Simulation summary

## YHfSbO6 (P-31c), electrons
r2SCAN + spin-orbit coupling results
S at carrier concentration 1e+18 cm⁻³ and T = 300 K: -430 uV/K
S at carrier concentration 1e+19 cm⁻³ and T = 300 K: -238 uV/K
S at carrier concentration 1e+20 cm⁻³ and T = 300 K: -90 uV/K
S at carrier concentration 1e+21 cm⁻³ and T = 300 K: -77 uV/K

## IrAl3 (P63/mmc), holes
r2SCAN + spin-orbit coupling results
remark: The undoped crystal's own electrons and holes change the coefficient by 10 μV/K or more up to 10²¹ per cm³ at 300 K, up to 10²¹ at 600 K and up to 10²¹ at 900 K, and the second set's often at heavier doping and lower temperature too. Those values, of which some even have their sign reversed, hang on the overlap, and on giving electrons and holes the same relaxation time. HSE06 gives these bands no gap
S at carrier concentration 1e+18 cm⁻³ and T = 900 K: -7 uV/K
S at carrier concentration 1e+19 cm⁻³ and T = 900 K: -7 uV/K
S at carrier concentration 1e+20 cm⁻³ and T = 900 K: -7 uV/K
S at carrier concentration 1e+21 cm⁻³ and T = 900 K: -6 uV/K

## C24H28LiN8S4Sm (I-4)
r2SCAN+rVV10 shifted to the HSE06 gap results
ordinary-ray index of refraction at a wavelength of 589 nm: 1.83
refractive index at 589 nm for light polarized along c: 1.98

## cubic LuPd(100)/tetragonal ZrS(001) stack
r2SCAN+rVV10 results
work of interfacial separation: 1.66 J/m2
shortest interatomic distance across the interface: 2.59 Å
V<sub>CPD</sub>: 0.32 eV

## magnesium indium rhodium oxide MgInRhO<sub>4</sub> (No. 91)
GW (G₀W₀@r2SCAN) results
VBM quasiparticle weight Z: 0.73
Z(CBM): 0.80

## Zr<sub>2</sub>GeSb (No. 166)
r²SCAN results
L*: 75
a* value: 1
b* (CIELAB color): 3
CIELAB chroma C*: 3

## Y<sub>5</sub>Si<sub>2</sub>Te<sub>2</sub> (No. 64)
r2SCAN+rVV10 results
N_4d(E<sub>F</sub>) of Y in states/(eV·Y atom): 0.94
N_3p(E<sub>F</sub>) of Si in states/(eV·Si atom): 0.11
N_5s(E<sub>F</sub>) of Te in states/(eV·Te atom): 0.011
N_5p(E<sub>F</sub>) of Te in states/(eV·Te atom): 0.059

## PdSbSe (No. 31)
PET-MAD-S 1.6 (machine-learned potential) results
bulk elastic modulus: 83 GPa

## palladium silicide Pd<sub>2</sub>Si (No. 62), (001) slab, Pd-terminated, with Si beneath
r²SCAN results
surface energy per unit area: 1.46 J/m2

## In<sub>15</sub>Sb<sub>5</sub>Se<sub>80</sub> glass
r2SCAN+rVV10 results
remark: a learned potential made the glass; this method failed its lab check; its conductivities tend to be low
κ<sub>AF</sub> at 100 K: 0.141 W/(m·K)
κ<sub>AF</sub> at 150 K: 0.149 W/(m·K)
κ<sub>AF</sub> at 200 K: 0.152 W/(m·K)
κ<sub>AF</sub> at 250 K: 0.153 W/(m·K)
κ<sub>AF</sub> at 400 K: 0.155 W/(m·K)
κ<sub>AF</sub> at 500 K: 0.155 W/(m·K)

## monoclinic Ag<sub>2</sub>ZnSiS<sub>4</sub>(010)/hexagonal SrTa<sub>4</sub>O<sub>11</sub>(10-12) stack
r2SCAN+rVV10 results
shortest interatomic distance across the interface: 1.89 Å

## LiPbPO<sub>4</sub> (No. 33)
r²SCAN results
volume per atom: 13.2 Å³/atom
experiment: volume 13.11 Å³/atom (diffraction)

## Sr-Mg-Sn compound SrMgSn (No. 62)
HSE06 + spin-orbit coupling results
intrinsic Seebeck coefficient at 300 K: -21 uV/K
intrinsic Seebeck coefficient at 600 K: -43 uV/K
intrinsic Seebeck coefficient at 900 K: -49 uV/K

## strontium yttrium aluminum oxide Sr<sub>6</sub>Y<sub>2</sub>Al<sub>4</sub>O<sub>15</sub> (No. 5), Al on the Y site
HSE results
(2-/0) defect level above the top of the valence band: 5.33 eV
(2-/0) defect level below the bottom of the conduction band: 0.39 eV

## yttrium gold germanide YAuGe (No. 186)
HSE06 + spin-orbit coupling results
undoped a-axis Seebeck coefficient at 300 K: -30 uV/K
undoped a-axis Seebeck coefficient at 600 K: -24 uV/K
undoped a-axis Seebeck coefficient at 900 K: -11 uV/K
thermopower S (undoped, c direction, 300 K): -30 uV/K
thermopower S (undoped, c direction, 600 K): -32 uV/K
thermopower S (undoped, c direction, 900 K): -31 uV/K

## Lu2Si2O7 (C2/m)
r²SCAN results
B/G ratio: 2.27
longitudinal sound velocity: 6.38 km s⁻¹
v<sub>t</sub>: 3.36 km s⁻¹
mean acoustic wave velocity: 3.76 km s⁻¹
Debye temperature: 482 K
minimum lattice contribution to the thermal conductivity: 1.4 W/(m·K)

## Y<sub>4</sub>SnTeSe<sub>2</sub> (No. 10)
r2SCAN+rVV10 results
Drude plasma frequency: 3.68 eV
RMS Fermi velocity: 6.27 ×10⁵ m/s
λ × ρ<sub>0</sub>: 23.8 ×10⁻¹⁶ Ω m²
ω<sub>p</sub>,min: 3.47 eV
largest principal plasma frequency: 3.94 eV
resistivity × MFP along the best axis: 21.7 ×10⁻¹⁶ Ω m²

## barium gold phosphide Ba<sub>4</sub>AuP<sub>2</sub> (No. 74)
r2SCAN+rVV10 results
interstitial electron count per f.u.: 0.19

## HgZnS2 (Cm), La on Hg's site, site 2a at 0.24 0 0.73, in the growth that favours it most
r2SCAN with HSE06 band edges results
E<sub>form</sub> (E<sub>F</sub> at midgap): 1.08 eV

## NbGe<sub>38</sub>Sb<sub>7</sub>I<sub>8</sub> (No. 146)
HSEsol results
calculated minimum direct band gap: 1.23 eV
calculated E<sub>g</sub> (with SOC): 1.10 eV
crystallographic density D<sub>x</sub>: 6.19 g/cc
energy above the convex hull of competing phases: 78 meV/atom

## Y3Cu3Sb4 (I-43d)
r²SCAN results
bulk elastic modulus: 82 GPa

## cesium bismuth telluride Cs<sub>8</sub>Bi<sub>2</sub>Te (No. 71)
r2SCAN shifted to the HSE06 gap + spin-orbit coupling results
refractive index along the a axis at 589 nm: 3.08
b-axis refractive index at 589 nm: 3.29
refractive index at 589 nm for light polarized along c: 2.95

## lutetium tantalum oxide LuTaO<sub>4</sub> (No. 88), F substitutional on O, in the growth that favours it most
r2SCAN with HSE06 band edges results
E<sub>form</sub> (E<sub>F</sub> at midgap): -0.35 eV

## calcium yttrium telluride CaY<sub>2</sub>Te<sub>3</sub> (No. 164), neutral Y interstitial, 24-atom cell
r²SCAN results
maximum host-atom displacement Δr<sub>max</sub>: 2.563 Å